Simulation summary

Q: What does DFT (r2SCAN) give for Cd2Na2TeO6 (C2/m)?
A: The calculated lowest direct bandgap including spin-orbit interaction is 2.18 eV.

Task: estimate the DFT (r2SCAN) result for K (Fm-3m).
Answer: Bader volume averaged over K sites 67.4 Å³

Task: estimate the r²SCAN+rVV10 shifted to the HSE06 gap result for ScSr2Sb2 (Ibam).
Answer: calculated optical absorption onset relative to E_g 0.36 eV, energy at which direct absorption first reaches 10 per micrometre 1.27 eV, α_direct at λ = 589 nm 14 per μm and ideal solar cell efficiency for a 0.5 μm thick absorber with direct absorption only 7.9 %

Task: estimate the WC result for TlAsS2 (R3m).
Answer: calculated E_gap 0.52 eV
When TlAsS2 (lorandite, P21/c) is measured, the band gap is 2.25 eV (single crystal, polarized optical spectroscopy).

Task: estimate the DFT (r2SCAN) result for ZnCa2Sb2 (Pm).
Answer: magnetization M 0.00 μ_B/atom

Task: estimate the PET-MAD-S 1.6 (machine-learned potential) result for GaAu4Hf (Cmmm).
Answer: V/N 17.7 Å^3/atom

Task: estimate the DFT (r2SCAN) result for TiMnCu4In2 (P4/mmm).
Answer: Ti magnetic moment 0.23 μ_B and Mn magnetic moment 4.01 μ_B

Task: estimate the r²SCAN+rVV10 result for AmLaCl6 (P-6).
Answer: conduction-band effective mass along c 32 m₀

Q: What does DFT (r2SCAN) give for HfCaCsF7 (Cmcm) (remark: has imaginary modes)?
A: The minimum phonon frequency (negative if imaginary) is -11 cm^-1, the ω_max is 580 cm^-1 and the maximum longitudinal phonon frequency at the Gamma point is 578 cm^-1.

Task: estimate the DFT (r2SCAN) result for the ZnPdY (001) surface (Pnma) (outermost layer Y, subsurface Pd).
Answer: E_vac − E_F 3.04 eV

Q: What does PET-OMat-S (machine-learned potential) give for ZrHf3S2 (P-3m1)?
A: The V/N is 19.6 Å^3/atom.

Task: estimate the DFT (r2SCAN) result for La4NiAg (P21/m).
Answer: elastic tensor component C11 48.9 GPa, elastic tensor component C12 21.0 GPa, elastic tensor component C13 28.9 GPa, elastic tensor component C22 50.7 GPa, elastic tensor component C23 22.9 GPa and elastic tensor component C33 66.4 GPa

Q: What does DFT (r2SCAN) give for the Mössbauer signal from 99Ru nuclei in AuRu3Y4 (P4/mmm)?
A: The ⟨δ⟩ relative to Ru metal is -0.18 mm/s.

Task: estimate the r²SCAN shifted to the HSE06 gap result for InGe2TaO8 (I-4m2).
Answer: n(E ⊥ c) at 589 nm 1.98 and refractive index along the c axis at 589 nm 2.08

Q: What does r²SCAN+rVV10 give for CrCuCaTe3 (P21/m)?
A: The mean combined spin moment of each Cr atom and the polarization it induces is 3 μ_B.

Task: estimate the DFT (r2SCAN) result for Al7In6 (R-3m).
Answer: heat of formation 0.14 eV atom⁻¹

Q: What does hybrid DFT (HSE06) give for catangasite (Ca3Ga3TaSi2O14)?
A: The calculated direct band gap is 5.99 eV, the calculated energy gap including spin-orbit interaction is 5.87 eV and the calculated lowest direct bandgap including spin-orbit interaction is 5.97 eV.

Q: What does r²SCAN+rVV10 give for the (102) surface of SrTh3As4 (Pmmm)?
A: The E_surf is 0.92 J/m².

Q: What does r²SCAN+rVV10 give for hexagonal YGa2(0001) deposited on rock-salt MgO(100)?
A: The shortest nearest-neighbor distance across the interface is 2.48 Å and the interface dipole barrier is 2.74 eV.

Q: What does DFT (r2SCAN) give for Ba2YAlO5 (P21/c)?
A: The m_e* is 0.64 m₀.

Q: What does HSE06+SOC give for an In0.25Al0.4375Ga0.3125N/InAlN (31.25% In) heterostructure, pseudomorphic on ZnO(10−10)?
A: The calculated bandgap of In0.25Al0.4375Ga0.3125N is 2.941 eV and the calculated bandgap of In0.3125Al0.6875N is 2.990 eV.

Task: estimate the OFR2 result for CrV4Ti (F-43m).
Answer: D(E) averaged from about 0.2 eV below to about 0.2 eV above E_F 1.625 states/eV per atom

Q: What does DFT (r2SCAN) give for Co4Hf2ScSi4 (Immm)?
A: The d(log moment)/d(log volume) is 4.78 and the K is 176 GPa.

Task: estimate the r²SCAN+U result for Os4Cu3O12 (C2/m).
Answer: shear modulus G 21 GPa and modulus of elasticity in tension 59 GPa

Q: What does DFT (r2SCAN) give for NbTa5N10 (Amm2)?
A: The m_e* is 0.65 m₀.

Task: estimate the DFT (r2SCAN) result for Ti2HfGe (Cmcm).
Answer: bulk modulus B_0 130 GPa

Q: What does DFT (r2SCAN) give for MAX-phase niobium gallium carbide (at T = 600 K)?
A: The cubic-to-harmonic force ratio in percent at classical thermal displacements is 18, the Γ_4ph as a percentage of Γ_total for heat-carrying phonons is 9 and the percent of lattice heat conduction due to interband phonon tunneling is 2.

Q: What does DFT (r2SCAN) give for Rh2MoZr3 (P4/mmm)?
A: The D(E_F) is 0.63 per eV per atom.

Task: estimate the r²SCAN+rVV10 shifted to the HSE06 gap result for PuZnKTe3 (Cmcm).
Answer: long-wavelength index of refraction 2.54, ε_∞ 6.44, n(589 nm) 3.10, optical birefringence (λ → ∞) 0.206, birefringence value (Δn) at λ = 589 nm 0.961 and energy at which direct absorption first reaches 1 per micrometre 1.95 eV

Q: What does DFT-PBEsol give for Sn2NiPd4Au (Amm2)?
A: The lattice constant a is 4.567 Å, the b lattice parameter is 5.671 Å, the lattice parameter c is 9.648 Å, the D_calc is 12.21 g cm⁻³ and the mean nearest-neighbor separation is 2.744 Å.

Q: What does r²SCAN+rVV10 with HSE06 band edges give for the Cu(111)/Sc2O3(110) (bixbyite structure) interface?
A: The n-type Schottky barrier is 2.47 eV.

Task: estimate the r²SCAN with HSE06 band edges result for an interstitial H atom in AuAsO4 (C2/c).
Answer: free-to-bound emission linewidth at 300 K (hole capture in charge state 0) 0.58 eV